Calculated properties

| Compound | Symmetry | Case | Theory | Volume [Å³/atom] | measured |
|---|---|---|---|---|---|
| cubic carbon | Fd-3m | under 12 GPa pressure | PBEsol | 5.5 | C (Fd-3m) at ambient pressure: volume = 5.67 Å³/atom (323 K, diffraction) |
| TeSeO4 | Cc | - | r2SCAN+rVV10 | 15.7 | TeSeO4 (P1): volume = 15.14 Å³/atom (diffraction) |
| Si2OBr6 | P42nm | - | r2SCAN | 36.1 | - |
| B2 cobalt monoaluminide | Pm-3m | - | EAM (force field) | 10.9 | - |
| Li2CaY4Cu3 | P4/mmm | - | r2SCAN | 23.7 | - |
| monoclinic Cl<sub>4</sub>Cu<sub>2</sub>I<sub>2</sub>Zn | P2 | - | r2SCAN+rVV10 | 31.4 | - |
| hexagonal Pt-Rh-Cu compound PtRhCu<sub>6</sub> | P-6m2 | - | PW91 | 12.7 | - |
| Tl3SrInTe3 | Fmm2 | - | r2SCAN+rVV10 | 32.9 | - |
| GaAlP2 | P3m1 | +2% uniaxial strain along [0001] | GFN1-xTB (tight binding) | 22.2 | - |
| trigonal zinc cobalt oxide (Zn<sub>3</sub>CoO<sub>4</sub>) | P3m1 | - | r2SCAN | 11.8 | - |
| vacancy-ordered double perovskite rubidium chloroplatinate | - | - | PBEsol | 26.8 | volume = 26.81 Å³/atom (diffraction) |
| KAsF6 | P-1 | - | r2SCAN+rVV10 | 16.2 | KAsF6 (R-3): volume = 14.17 Å³/atom (291 K, diffraction) |
| cubic sodium iron chromium selenide (NaFeCr<sub>4</sub>Se<sub>8</sub>) | F-43m | - | r2SCAN | 21.8 | - |
| tetragonal BGeLiSe<sub>4</sub> | I-4 | - | r2SCAN+D3(BJ) | 22.1 | - |
| rhombohedral AgCNO | R3m | - | PBE | 16.3 | - |
| CsBrF6 | R-3 | - | r2SCAN | 17.9 | volume = 17.48 Å³/atom (diffraction) |
| TiNi3-type ThPd3 | P63/mmc | - | r2SCAN | 18.5 | - |
| θ-TaN | P-6m2 | - | PBEsol | 10.6 | volume = 10.78 Å³/atom (diffraction) |
| cubic Li-Mg-Pb compound Li<sub>2</sub>MgPb | Fm-3m | - | r2SCAN+rVV10 | 19.1 | volume = 19.49 Å³/atom (diffraction) |
| tetragonal Ba-Al compound BaAl<sub>4</sub> | I4/mmm | - | r2SCAN | 23.6 | - |
| cubic FI<sub>3</sub>Rb<sub>4</sub> | Pm-3m | - | PBEsol | 44.5 | - |
| hexagonal lutetium aluminum carbide (LuAl<sub>3</sub>C<sub>3</sub>) | P6<sub>3</sub>/mmc | - | PBEsol | 12.0 | - |
| cubic magnesium sulfide (MgS<sub>2</sub>) | Pa-3 | - | r2SCAN+rVV10 | 18.8 | - |
| triclinic mercury hafnium chloride (Hg<sub>2</sub>HfCl<sub>6</sub>) | P-1 | - | rev-vdW-DF2 | 27.0 | - |